Q: What does r²SCAN give for Fe₄CoGa [P4/mmm]?
A: The shear modulus is 57 GPa.

Q: What does r²SCAN give for a Ta₄VSi₃(4 1 1) slab [I4/mcm]?
A: The work function is 4.2 eV.

In the lab, the interface of SiC with ZrO2 shows a conduction band offset of 1.6 eV (ZrO2's edge is the higher, film, SiC is 4H polytype).
Q: What does r²SCAN+rVV10 with HSE06 band edges give for the F-43m SiC(110)/Pca2₁ ZrO₂(110) heterojunction?
A: The valence offset (film less substrate) is 2.45 eV and the conduction offset (film less substrate) is -0.829 eV.

Q: What does GGA-PBEsol give for Cr₃Ge [Fm-3m] (+1% biaxial strain in the (111) plane, other dimensions held)?
A: The mean distance to the nearest neighbour is 2.490 Å, the shortest distance from Ge to its first shell of neighbours is 2.496 Å and the longest distance from Ge to its first shell of neighbours is 2.513 Å.

Experimentally, FeBO3 (R-3c) has an ordered moment of 4.7 μB (for Fe, at 77 K).
Task: estimate the r²SCAN+U result for FeBO3 [P63/mmc].
Answer: largest spin moment within a sphere 4.04 μB and best other order less best altermagnet -16 meV per magnetic atom

Q: What does HSE give for In₂BiSe [P4/mmm]?
A: The elastic Debye temperature is 202.2 K.

Task: estimate the DFT-LDA result for zirconium triiodide (ZrI₃) [Pmmn].
Answer: calculated band gap 0.0 eV

Task: estimate the r²SCAN result for Y6Ag2In [Immm].
Answer: volume 28 Å³/atom

Task: estimate the GGA-PBEsol result for La₂Co₄SiGeN₂ [Amm2] (spins alternating (010) planes).
Answer: calculated band gap 0.0 eV

Task: estimate the r²SCAN result for orthorhombic sodium perchlorate [Cmcm].
Answer: electron Frohlich coupling 3.86, electron polaron binding 169 meV, electron polaron mass 1.5 m_e and mean longitudinal polar phonon 41 meV

Task: estimate the r²SCAN result for U3Co2Ge7 [Cmmm].
Answer: magnetic moment 0.0 μB/atom

Q: What does r²SCAN give for gallium(III) telluride (Ga₂Te₃) [Cc]?
A: The magnetic moment is 0.0 μB/atom.